First-principles data

* PdS2Cl6 [P-1], at 3 GPa: HSE06+D3 (remark: without LO-TO splitting) ω_max(Γ) 536 cm⁻¹
* tetragonal GaAg2BaGe [I4mm]: MACE-MPA-0 (machine-learned potential) (remark: without LO-TO splitting) ω_max(Γ) 158 cm⁻¹
* rhombohedral Al2GaIn2N5 [R3m], -1% uniaxial strain along [1-100]: r2SCAN (remark: without LO-TO splitting) ω_max(Γ) 839 cm⁻¹
* B20 nickel monosilicide, -1% biaxial strain in the (001) plane: MACE-MPA-0 (machine-learned potential) (remark: without LO-TO splitting) ω_max(Γ) 371 cm⁻¹; vs measured: NiSi (Pnma): highest zone-centre phonon 398 cm⁻¹ (film, Raman scattering at room temperature)
* trigonal SnZnMgF6 [P312]: r2SCAN (remark: without LO-TO splitting) ω_max(Γ) 442 cm⁻¹
* tetragonal Al2Au2Y [I4/mmm]: PET-MAD-S 1.6 (machine-learned potential) (remark: without LO-TO splitting) ω_max(Γ) 313 cm⁻¹
* Cu2CdGeSe4 [Pmn21]: r2SCAN (remark: without LO-TO splitting) ω_max(Γ) 269 cm⁻¹; vs measured: highest zone-centre phonon 277 cm⁻¹ (powder, 295 K, micro-Raman)
* tetragonal AlBiO2S [P4mm]: r2SCAN (remark: without LO-TO splitting) ω_max(Γ) 574 cm⁻¹
* tetragonal SnSc2MgO [P4/mmm]: MACE-MPA-0 (machine-learned potential) (remark: without LO-TO splitting) ω_max(Γ) 440 cm⁻¹
* Th3S3H3IBr2 [Cm]: r2SCAN+D3(BJ) (remark: without LO-TO splitting) ω_max(Γ) 1166 cm⁻¹
* hexagonal Ni5Mo [P-62m]: PBEsol (remark: without LO-TO splitting) ω_max(Γ) 299 cm⁻¹
* monoclinic HgCu2GeTeS3 [Cm]: r2SCAN (remark: without LO-TO splitting) ω_max(Γ) 351 cm⁻¹
* Ca2LiO2Br [R-3m]: r2SCAN (remark: without LO-TO splitting) ω_max(Γ) 808 cm⁻¹
* ZrRhPdAg [Pmmm]: HSE12 (remark: without LO-TO splitting) ω_max(Γ) 219 cm⁻¹
* K2MgH3F [Immm], -1% biaxial strain in the (001) plane: r2SCAN (remark: without LO-TO splitting) ω_max(Γ) 1276 cm⁻¹
* CrB-type tantalum monoboride: r2SCAN (remark: without LO-TO splitting) ω_max(Γ) 602 cm⁻¹
* NbWSi2C4 [P3m1]: MACE-MPA-0 (machine-learned potential) (remark: without LO-TO splitting) ω_max(Γ) 706 cm⁻¹
* tetragonal ZrAg2MgSe4 [I-4]: HSE12s (remark: without LO-TO splitting) ω_max(Γ) 274 cm⁻¹
* trigonal AlAgBaF6 [P312]: r2SCAN (remark: has imaginary modes; without LO-TO splitting) ω_max(Γ) 558 cm⁻¹
* AgCuMnSiTe4 [I-4]: PET-OMat-S (machine-learned potential) (remark: without LO-TO splitting) ω_max(Γ) 321 cm⁻¹
* Co2AlGe2 [P-3m1], +1% biaxial strain in the (0001) plane: PBEsol (remark: without LO-TO splitting) ω_max(Γ) 346 cm⁻¹
* tetragonal GaIrZr4 [I422]: PBEsol (remark: without LO-TO splitting) ω_max(Γ) 248 cm⁻¹
* monoclinic Al3BN2P2 [Cm]: r2SCAN (remark: without LO-TO splitting) ω_max(Γ) 748 cm⁻¹
* trigonal Sn2Ag2LaBa [P-3m1]: MACE-MPA-0 (machine-learned potential) (remark: without LO-TO splitting) ω_max(Γ) 134 cm⁻¹